First-principles data

Formula	Symmetry	Case	Method	Remark	Result	observed
cubic MgTiNi₄ intermetallic	#216	V(Mg) (q = 0), simulation box of 24 atoms	r²SCAN	-	near-Fermi-level density of states (DOS, window half-width ≈ 0.4 eV) 0.831 states/eV per atom	-
hexagonal SnTe (tin(II) telluride)	#194	-	r²SCAN	-	near-Fermi-level density of states (DOS, window half-width ≈ 0.4 eV) 0.187 states/eV per atom	-
Y2Cu4Bi5	I4/mmm	-	r²SCAN	-	near-Fermi-level density of states (DOS, window half-width ≈ 0.4 eV) 0.317 states/eV per atom	-
trigonal Mo₃SnS₆Se₂	#156	-	r2SCAN+D3(BJ)	-	near-Fermi-level density of states (DOS, window half-width ≈ 0.4 eV) 0.060 states/eV per atom	-
hexagonal NbSe₂ (niobium diselenide)	#186	-	LDA	-	near-Fermi-level density of states (DOS, window half-width ≈ 0.4 eV) 0.744 states/eV per atom	-
tetragonal YRhPt₂ intermetallic	#123	Yᵢ (q = 0), simulation box of 32 atoms	r2SCAN+SOC	doubtful: the cell, or its vacuum, may be too small for this result	near-Fermi-level density of states (DOS, window half-width ≈ 0.4 eV) 0.709 states/eV per atom	-
fct CoPt	-	-	GGA-PBEsol	-	near-Fermi-level density of states (DOS, window half-width ≈ 0.4 eV) 1.190 states/eV per atom; near-EF spin polarization -52.64 %; largest atomic spin magnetic moment 1.819 μ_B; orbital magnetic moment of the most magnetic element 0.088 μ_B	ordered moment = 1.7 μB (for Co, on a powder)
Ti5C4N	R-3m	Cl substituting for C (site 2 of 2), 1 in 16	r²SCAN	-	near-Fermi-level density of states (DOS, window half-width ≈ 0.4 eV) 0.261 states/eV per atom	-
tetragonal Ti₂FeNi₉ intermetallic	#123	-	HSE06	-	near-Fermi-level density of states (DOS, window half-width ≈ 0.4 eV) 0.237 states/eV per atom; near-EF spin polarization -9.36 %; largest atomic spin magnetic moment 3.580 μ_B	-
tetragonal Mg₇Sn intermetallic	#139	Al(Sn), 1-in-9 replacement	HSE06	-	near-Fermi-level density of states (DOS, window half-width ≈ 0.4 eV) 0.344 states/eV per atom	-
hexagonal barium gold tin arsenide (Ba₂Au₂SnAs)	#187	V(As) (q = 0), simulation box of 24 atoms	r2SCAN+SOC	doubtful	near-Fermi-level density of states (DOS, window half-width ≈ 0.4 eV) 0.402 states/eV per atom	-
anti-rutile dititanium nitride	-	-	optB88-vdW	-	near-Fermi-level density of states (DOS, window half-width ≈ 0.4 eV) 0.533 states/eV per atom	-
Ca3Mg3In8	C2/m	neutral Ca vacancy (17-fold site), 28-atom cell	r²SCAN	-	near-Fermi-level density of states (DOS, window half-width ≈ 0.4 eV) 0.326 states/eV per atom	-
monoclinic Ti₂TaCo₇Pt₂ intermetallic	#10	-	HSE06	-	near-Fermi-level density of states (DOS, window half-width ≈ 0.4 eV) 0.353 states/eV per atom	-
ScTaRu	Pmmm	-	r2SCAN-L	-	near-Fermi-level density of states (DOS, window half-width ≈ 0.4 eV) 0.756 states/eV per atom	-
Cu3Au-type MnPt₃	-	-	r2SCAN+rVV10	-	near-Fermi-level density of states (DOS, window half-width ≈ 0.4 eV) 0.672 states/eV per atom; largest atomic spin magnetic moment 4.087 μ_B	ordered moment = 3.6 μB (Cu3Au type, for Mn, 77 K, atomically ordered)
trigonal ordered TiS₀.₅Se₁.₂₅Te₀.₂₅	#156	-	LDA	-	near-Fermi-level density of states (DOS, window half-width ≈ 0.4 eV) 0.413 states/eV per atom	-
monoclinic CuGeSiP₃	#8	(100) plane strained biaxially by -2.25%	MS-B86bl	-	near-Fermi-level density of states (DOS, window half-width ≈ 0.4 eV) 0.160 states/eV per atom	-
orthorhombic calcium ruthenium copper silicide (CaRuCuSi₂)	#22	chemically ordered, F222	r²SCAN	-	near-Fermi-level density of states (DOS, window half-width ≈ 0.4 eV) 0.432 states/eV per atom; E − E(I4̄m2 ordering) -32.80 meV/atom	-
orthorhombic ordered LaHf₀.₅Zr₀.₅Pt	#72	-	r²SCAN	-	near-Fermi-level density of states (DOS, window half-width ≈ 0.4 eV) 0.809 states/eV per atom	-
Hf6PtSe2	P31m	I substituting for Se, 1 in 12	GAM	-	near-Fermi-level density of states (DOS, window half-width ≈ 0.4 eV) 0.638 states/eV per atom	-
tetragonal Hf₄ZrRh intermetallic	#123	Y(Hf) (12-fold site), 12.5% Y doping	r²SCAN	-	near-Fermi-level density of states (DOS, window half-width ≈ 0.4 eV) 1.075 states/eV per atom	-
trigonal manganese cobalt germanide (Mn₂Co₃Ge)	#164	Ga(Ge), 1-in-6 replacement	GGA-PBEsol	-	near-Fermi-level density of states (DOS, window half-width ≈ 0.4 eV) 0.540 states/eV per atom; near-EF spin polarization 78.52 %; net μ_spin per cell 53 μ_B; largest atomic spin magnetic moment 2.858 μ_B	-
Ta3Ru4Al	P4/mmm	-	GGA-PBEsol	-	near-Fermi-level density of states (DOS, window half-width ≈ 0.4 eV) 0.603 states/eV per atom	-